Simulation summary

Task: estimate the r²SCAN+rVV10 result for orthorhombic CaAg(010) deposited on cubic Mg₂Ge(111).
Answer: shortest interfacial contact distance 2.85 Å and dipole-induced potential shift at the interface 0.138 eV

Q: What does PBEsol give for CaAu5Zn [I-4m2] (on the lattice of SrAu5Zn)?
A: The mean NN distance is 2.790 Å and the mean bond length between the Ca site and its 12 nearest neighbours is 3.216 Å.

Task: estimate the r²SCAN+rVV10 result for cubic SrHg(110) deposited on fluorite CaF₂(110).
Answer: shortest interfacial contact distance 2.58 Å and dipole-induced potential shift at the interface 1.74 eV

Task: estimate the HSE06 result for the complex formed by an O substitutional and an O substitutional in cubic diamond (carbon).
Answer: (-1/-2) level relative to the valence band maximum 4.92 eV and (-1/-2) level's depth below the conduction band minimum 0.39 eV

Q: What does r2SCAN give for C₁₂H₉ClMnN₈ [P1̄]?
A: The spin-wave velocity along the slowest direction is 0.23 km/s.

Task: estimate the r²SCAN+D4, with independent particles result for discandium carbide (Sc₂C) [P3̄m1].
Answer: k_film(193 nm) 1.78 and index of refraction of the film at 193 nm 1.87

Task: estimate the r2SCAN result for the manganese silver tin telluride Mn₂AgSnTe₄ [I4̄2m].
Answer: volume per atom 33.4 A^3/atom

Q: What does r2SCAN give for the iridium indium boride Ir₂InB₂ [I4/mmm]?
A: The electronic density of states N(E_F) with SO coupling is 0.39 per eV per atom.

Q: What does r²SCAN+rVV10 give for the silver magnesium gallium telluride AgMg₂GaTe₄ [I4̄2m] (remark: without LO-TO splitting)?
A: The highest-frequency Γ mode without LO–TO splitting is 264 cm-1.

Q: What does r2SCAN give for Sr8Au3In4N5 [Immm]?
A: The electronic density of states N(E_F) with SO coupling is 0.17 per eV per atom.

Q: What does r2SCAN give for intermetallic SrScPt₂ [P4/mmm]?
A: The strontium 4d density of states at the Fermi energy per eV per strontium atom is 0.49, the scandium 3d density of states at the Fermi energy per eV per scandium atom is 0.65 and the platinum 5d density of states at the Fermi energy per eV per platinum atom is 0.16.

Q: What does r2SCAN give for intermetallic SrPt₃In₂ [P6/mmm]?
A: The theoretical density is 11.94 g/cm³, the mean NN distance is 2.829 Å, the lattice parameter a is 5.812 Å, the c lattice constant is 4.290 Å and the mean bond length between the In site and its 6 nearest neighbours is 2.723 Å.

Task: estimate the BEEF-vdW result for BaCaY4O8 [F-43m].
Answer: bulk modulus B 103 GPa

Task: estimate the r²SCAN+U result for the europium manganese oxide EuMn₂O₅ [Pbam].
Answer: 5d orbital population per Eu atom (occupied states) 1.1, centroid of the occupied Eu 5d PDOS (E_F = 0) -3.68 eV, 4f orbital population per Eu atom (occupied states) 6.2, centroid of the occupied Eu 4f PDOS (E_F = 0) -1.23 eV, 3d orbital population per Mn atom (occupied states) 4.8 and centroid of the occupied Mn 3d PDOS (E_F = 0) -4.00 eV

Q: What does r2SCAN give for Ac₂ONF [P3m1]?
A: The energy separation between the two highest valence bands is 0.61 eV.

Q: What does r²SCAN+rVV10 give for AlBSF4 [P21]?
A: The heat of formation is -2.86 eV atom⁻¹.

Task: estimate the r2SCAN result for intermetallic Sc₂Pd₄Zn₃ [C2/m].
Answer: width of the hyperbolic frequency range 0.00 eV and mean imaginary dielectric constant ε₂ due to interband transitions at wavelengths of 800 to 2500 nm 41

Task: estimate the r2SCAN result for the nickel palladium silicide Ni₂PdSi [Cmcm].
Answer: electrical resistivity due to phonon scattering at 300 K in the direction of highest conductivity (r²SCAN plus any spin-orbit coupling correction) 9.54 μΩ-cm

Q: What does r²SCAN+U give for the potassium lead uranium bromide KPb₂UBr₈ [P2/m]?
A: The 3p orbital population per K atom (occupied states) is 6.0, the DOS-weighted average of E − E_VBM over occupied K 3p states is -13.72 eV, the 6s orbital population per Pb atom (occupied states) is 2.0, the DOS-weighted average of E − E_VBM over occupied Pb 6s states is -8.12 eV, the 6p orbital population per Pb atom (occupied states) is 1.3 and the 6d orbital population per U atom (occupied states) is 1.7.

Q: What does r²SCAN+rVV10 give for the yttrium ruthenium selenide Y₄RuSe₂ [Cmcm]?
A: The volume per atom is 25.2 A^3/atom.

Q: What does r²SCANh give for NbSbO₄ [Pna2₁]?
A: The calculated smallest direct band-gap energy E_g,dir is 3.80 eV, the calculated band gap with SOC is 3.68 eV, the theoretical density is 5.70 g/cm³ and the E_hull (compound itself excluded from the hull) is -29 meV atom⁻¹.
Measurements on it find a band gap of 3.12 eV (powder), a band gap of 3.1 eV (powder, diffuse reflectance) and a density of 5.68 g/cm³ (stibiocolumbite).

Task: estimate the PBEsol result for the zinc tin selenide ZnSn₄Se₅ [I4] (on the lattice of CdSn4Se5).
Answer: mean NN distance 2.726 Å and mean bond length between the Zn site and its 6 nearest neighbours 2.786 Å

Task: estimate the r²SCAN+rVV10 result for Fm-3m MgO(100) on P42/nmc ZrO2(001).
Answer: work of interfacial separation 0.56 J/m2, shortest interfacial contact distance 2.12 Å and dipole-induced potential shift at the interface -0.71 eV

Q: What does r2SCAN give for lithium orthoniobate (Li₃NbO₄) [Pmn2₁] (remark: signs depend on the cell's orientation)?
A: The NLO coefficient d31 is -1.10 pm/V, the NLO coefficient d32 is -1.05 pm/V and the NLO coefficient d33 is 0.63 pm/V.

Q: What does r2SCAN give for Nb6MnAl2 [P-62m]?
A: The ε″ (interband, 0.5 eV) is 70, the ε″ (interband, 0.75 eV) is 49, the ε″ (interband, 1 eV) is 40, the ε″ (interband, 1.25 eV) is 36, the ε″ (interband, 1.5 eV) is 33 and the ε″ (interband, 2 eV) is 25.

Q: What does r2SCAN give for Ba2PtAu3Ga4 [P-4m2]?
A: The average partial charge on barium by Bader partitioning is 1.32 e, the average partial charge on platinum by Bader partitioning is -1.01 e, the average partial charge on gold by Bader partitioning is -1.03 e and the average partial charge on gallium by Bader partitioning is 0.36 e.

Q: What does r2SCAN give for intermetallic Ca₇Pt₂Ag₂ [Imm2]?
A: The ε″ (interband, 3 eV) is 4.5 and the ε″ (interband, 5 eV) is 3.8.

Q: What does r²SCAN+rVV10 with HSE06 band edges give for a cubic TiCoSb(110)/tetragonal CuGaSe₂(101) junction?
A: The ΔE_v (TiCoSb relative to CuGaSe₂) is 0.259 eV and the ΔE_c (TiCoSb relative to CuGaSe₂) is 0.295 eV.

Task: estimate the HSE06 result for Mg on Hf's site next to Y on Zr's site in HfZrO4 [Pc] (an ordered alloy).
Answer: (-1/-3) level relative to the valence band maximum 1.34 eV and (-1/-3) level's depth below the conduction band minimum 4.24 eV

Q: What does r2SCAN give for intermetallic Cu₂AuAl [Pmmn]?
A: The CIE 1976 lightness is 85, the CIE 1976 a* coordinate is 5, the color parameter b* is 26 and the colour coordinate C* (CIELAB) is 26.

Q: What does r²SCAN+rVV10 give for the potassium thallium technetium bromide KTlTcBr₆ [P3̄1c]?
A: The magnitude of the Br quadrupole coupling constant is 252 MHz and the max. NQR freq. (Br) is 127 MHz.

Q: What does r2SCAN give for a neutral Si monovacancy in siliceous ferrierite (silica) [Immm] (Si-rich)?
A: The formation energy is 14.97 eV.